Calculated properties

Cu2ScLuO2S2 (space group P4mm) by PBEsol+U+D3(BJ)-ATM => static permittivity 24.1
FrScSe2 (francium scandium selenide) (space group R-3m), at the lattice parameters of FrLuSe2 by DFT (PBEsol) => static permittivity 19.2
alpha-TeO2 (space group P41212) by r2SCAN meta-GGA => static permittivity 21.2; vs experiment: static permittivity 23.44 (single crystal)
Cs2SiF6 (space group Fm-3m) by r2SCAN meta-GGA => static permittivity 4.9
LiYMo3O8 (lithium yttrium molybdenum oxide) (space group P3m1) by r2SCAN+U and HSE06 => static permittivity 19.0
AcBr3 (actinium bromide) (space group P63/m) by r2SCAN and r2SCAN+rVV10 => static permittivity 8.1
K3Ag3As2 (space group R-3m) by r2SCAN+D3(BJ) => static permittivity 11.7
AlZnCd2Si2As5Se (space group P1) by HSEsol => static permittivity 11.4
C2H6MnO6P2 (space group P-1) by r2SCAN+rVV10 and HSE06 => static permittivity 5.4
NiAlCr4S8 (nickel aluminum chromium sulfide) (space group F-43m) by r2SCAN and HSE06 => static permittivity 10.7
AgSnGaF6 (silver tin gallium fluoride) (space group P3), -3% equibiaxial strain in (0001) by DFT (PBEsol) => static permittivity 18.3
delafossite AlCuO2 (space group R-3m) by r2SCANh => static permittivity 8.6; vs experiment: static permittivity 5.5 (single crystal, along c, polarized infrared reflectance)